Calculated properties

BiGaF8 [C2/m] by HSE06+D3 => computed Eg 3.8 eV
Sc-Ni-Pd compound Sc3NiPd2 [P-3m1] by r2SCAN => formation energy from the elements -0.7 eV atom⁻¹
wurtzite cadmium selenide [P6_3mc] by PET-OMat-S (machine-learned potential) => atomic volume 30 Å3/atom; vs experiment: volume = 28.05 Å³/atom (diffraction)
ordered In1.5Ga0.5S3 [P1] by r2SCAN => median optical transition energy 6.098 eV
titanium diantimonide [I4/mmm] by r2SCAN => resistivity ρ at 300 K 38 μΩ-cm
CsRbCdZrO4 [I-4] by optB88-vdW => atomic volume 21 Å3/atom
Cs2NaIrCl6 [Fm-3m], +1.6% uniaxial strain along [110], other dimensions held by r2SCAN => lowest optical phonon frequency at Γ (imaginary shown as negative) 49.09 1/cm, mean electronic dielectric constant ε∞ 3.042, n_avg (long-wavelength limit, mean over directions) 1.744
Ga2AlAsTe3 [Cm] by PBEsol => lowest optical phonon frequency at Γ (imaginary shown as negative) 29.68 1/cm
C16H12N3O4Re [P-1] by r2SCAN+rVV10 => energy above the convex hull 202 meV/atom, atomisation energy per atom 5.38 eV atom⁻¹, density 2.15 g/cm^3, formation energy per atom including spin-orbit coupling -0.235 eV atom⁻¹
lanthanum iron cobalt silicide La2FeCo3Si4 [P-4m2] by r2SCAN => net magnetization 0.0 μ_B/atom
magnesium gallium oxide MgGa4O7 [C2/c], Zn-on-Ga substitution (ZnGa), site 8f at 0.12 0.44 0.71 by HSE06 => ε(1+/0) − Ev 0.90 eV, Ec − ε(1+/0) 3.61 eV, ε(0/1-) − Ev 1.05 eV, Ec − ε(0/1-) 3.46 eV
Heusler MnRu2Sb by PBEsol => density 10.76 g/cm^3, average nearest-neighbour interatomic distance 2.668 angstrom, lattice constant a 6.161 angstrom, average of the 12 shortest interatomic distances from the Ru site 2.805 angstrom; vs experiment: a = 6.2 Å (powder)